When cubic ZnPtPd6 [#225] is calculated with DFT (r2SCAN), the main component Vzz of the EFG tensor at Pd is -0.97 ×10²¹ V/m², the asymmetry parameter of the electric field gradient at Pd is 0.89, the Pd quadrupolar coupling constant CQ (absolute value) is 15.5 MHz, the maximum palladium nuclear quadrupole resonance (NQR) frequency is 4.19 MHz, the main component Vzz of the EFG tensor at Pt is 0.00 ×10²¹ V/m² and the main component Vzz of the EFG tensor at Zn is 0.00 ×10²¹ V/m².
When Sc5In3 [P63/mcm] is calculated with MACE-MPA-0 (machine-learned potential), the elastic Debye temperature θD is 302.6 K.
When monoclinic Sc2CuO4 [#14] is calculated with DFT (r2SCAN), the maximum local moment m_max is 0.65 Bohr magnetons, the μ0M is 0.00 T and the ferromagnetic stabilization energy relative to the lowest competing magnetic order is -4 meV per magnetic atom.
When triclinic C20H26N4NiO8 [#2] is calculated with r2SCAN+rVV10, the energy above the convex hull is 228 meV/atom, the cohesive energy of the solid is 4.74 eV per atom and the calculated density is 1.64 g cm⁻³.
When monoclinic Mo6PdTe6 [#5] is calculated with hybrid DFT (HSE06), the calculated bandgap is 0.00 eV.
Measurements on BeO (alpha, P63mc) find an electronic permittivity of 3 (300 K, approximate). Measurements on BeO (bromellite, P63mc) find a size of the birefringence of 0.015 (at 589 nm). Measurements on BeO (hexagonal, P63mc) find a refractive index of 1.719 (293 K). When tetragonal BeO [#87] is calculated with r2SCAN+D3(BJ), the min. optical phonon freq. at Γ (imag. as negative) is 248.0 cm^-1, the mean clamped-ion dielectric constant is 2.687, the orientationally averaged refractive index in the long-wavelength limit is 1.639 and the birefringence Δn (ne − no) is 0.013.
When monoclinic Pt3AlLa4Ge4 [#5] is calculated with DFT-PBEsol, the DOS within ~0.4 eV of EF is 0.674 states/eV per atom, the largest normal-mode wavenumber at the simulation cell's Brillouin-zone center is 356.5 cm^-1 and the alloy formation enthalpy from the I41md parent compounds LaAlGe and LaPtGe is 14.10 meV/atom.
When hexagonal AuPdBa2Sb2 [#187] is calculated with r2SCAN+rVV10, the number of electrons in occupied 5s states per Sb atom is 1.7, the centroid of the occupied Sb 5s PDOS (EF = 0) is -9.06 eV, the number of electrons in occupied 5p states per Sb atom is 4.3 and the centroid of the occupied Sb 5p PDOS (EF = 0) is -2.08 eV.
When rhombohedral Mo6FeNa9O24 [#148] is calculated with r2SCAN+U, the energy above the convex hull is 19 meV/atom and the calculated density is 3.38 g cm⁻³.
We ran r2SCAN+rVV10 shifted to the HSE06 gap on monoclinic C14H16N2O3S [#7] and found that its 589 nm refractive index for polarization 21° off the c-axis is 1.65, its RI at 589 nm (along b) is 1.76 and its real part of the refractive index at 589 nm with the electric field 40° off the a axis is 2.39.
We ran r2SCAN+rVV10 on a-ZrHfOx (Zr:Hf = 79:21) (remark: a learned potential made the glass) and found that its mass density (ρ) is 6.322 g cm⁻³, its Young modulus is 139.689 GPa, its mean coordination of the cations is 6.558, its mean nearest-neighbour bond distance is 2.124 Å and its energy of formation ΔEf is -3.669 eV per atom.
When hexagonal RhAuO2 [#194] is calculated with DFT (r2SCAN), the frequency ω of the strongest infrared-active mode is 585 cm^-1, the integrated IR intensity (strongest peak) is 1131 km/mol, the total intensity of the IR-active modes is 1471 km/mol and the ωLO,max is 668 cm^-1.
We ran r2SCAN+rVV10 on ThSb [Fm-3m] and found that its electronic density of states at the Fermi level N(EF) is 0.73 per eV per atom.
When rhombohedral AlCo2La [#166] (using the LaPd2Al cell parameters) is calculated with DFT-PBEsol, the min. optical phonon freq. at Γ (imag. as negative) is 71.15 cm^-1.
We ran r2SCAN+rVV10 shifted to the HSE06 gap on tetragonal WKRb2S4 [#82] and found that its RI at 589 nm (polarization ⊥ c) is 1.86 and its c-axis refractive index at 589 nm is 2.09.
We ran DFT (r2SCAN) on a dilute P solute in tetragonal Sn3Ge [#115] (remark: it replaces Sn; with a chemical potential of 0.0 eV for the replaced atom) and found that its solution energy E_sol (elemental solute reference) is 0.33 eV.
We ran DFT-PBEsol on cubic InCr4Mo [#216] (remark: without LO-TO splitting) and found that its top zone-centre optical mode is 360 cm^-1.
When triclinic Pb3MgTe2SSe [#1] is calculated with hybrid DFT (HSE06), the calculated bandgap is 0.83 eV.
We ran r2SCAN+rVV10 on orthorhombic InTbBa2Se5 [#36] and found that its average Bader volume of Ba is 26.9 Å3, its average Bader volume of Tb is 17.2 Å3, its average Bader volume of In is 20.0 Å3 and its average Bader volume of Se is 35.3 Å3.
When electrons in orthorhombic PtCaGe2 [#71] is calculated with HSE06 + SOC, the maximum power factor divided by relaxation time at 300 K is 0.32 ×10¹⁰ W/(m K² s), the maximum power factor divided by relaxation time at 600 K is 1.2 ×10¹⁰ W/(m K² s) and the maximum power factor divided by relaxation time at 900 K is 2.4 ×10¹⁰ W/(m K² s).
As measured, C6H3Cl2NO2 (P21/m) has a = 3.812, b = 13.645, c = 6.898 Å (single crystal, 100 K, single-crystal X-ray diffraction, on the paper's own axes). When monoclinic C6H3Cl2NO2 [#11] (at p = 6 GPa) is calculated with r2SCAN+D3(BJ), the a is 3.411 Å, the b-axis lattice constant is 12.87 Å, the c-axis length is 6.431 Å, the calculated density is 2.281 g cm⁻³, the nearest-neighbor distance averaged over all atoms is 1.264 Å and the shortest center-to-vertex distance in the O coordination polyhedron is 1.226 Å.
When triclinic CuNaRbBr4 [#2] is calculated with hybrid DFT (HSE06), the calculated bandgap is 1.81 eV.
We ran DFT (r2SCAN) on rhombohedral AgNO3 [#167] and found that its calculated direct band gap is 2.174 eV.
When a rhombohedral Ni3Ba(11-20) slab [#166] (6.1 Å thin film) is calculated with HISS (remark: doubtful), the vacuum work function is 2.70 eV.
When LiBrF6 [R-3m] is calculated with EV93, the directionally averaged hole effective mass (harmonic mean) is 4.008 m₀.
When Ama2 Sr2GeSe4(010) on Fm-3m K2S(110) is calculated with r2SCAN+rVV10 with HSE06 band edges, the hole barrier from the film into the substrate is -0.578 eV and the electron barrier from the substrate into the film is -1.30 eV.
When Mg2In2SeS4 [P-3m1] is calculated with r2SCAN+rVV10, the energy above the convex hull is 55 meV/atom, the cohesive energy of the solid is 3.78 eV per atom and the calculated density is 3.91 g cm⁻³.
When tetragonal HgPb4SeTe4 [#107] is calculated with HSEsol, the DOS within ~0.2 eV of EF is 0.096 states/eV per atom.
We ran hybrid DFT (HSE06) on Sc2TiSe4 [C2/m] and found that its calculated lowest direct bandgap is 1.46 eV.
We ran DFT (r2SCAN) on monoclinic TiNiSrS3 [#11] and found that its K/μ is 1.70, its longitudinal elastic wave velocity (vl) is 5.51 km s⁻¹, its shear-wave speed cs is 3.16 km s⁻¹, its Debye sound velocity vD is 3.52 km s⁻¹, its Debye temperature θD is 393 K and its κL,min is 0.93 W/(m·K).
When S vacancy in AgAlP2S6 [Fdd2] (site 16b at 0.03 0.27 0.66, in the growth that favours it most) is calculated with r2SCAN with HSE06 band edges (remark: further charges may be stable), the energy of formation for net charge 0 with the electron chemical potential at the VBM is 0.63 eV.
We ran DFT (r2SCAN) on MgVO3 [P-1] and found that its maximum local moment m_max is 0.73 Bohr magnetons, its μ0M is 0.00 T and its ferromagnetic stabilization energy relative to the lowest competing magnetic order is -14 meV per magnetic atom.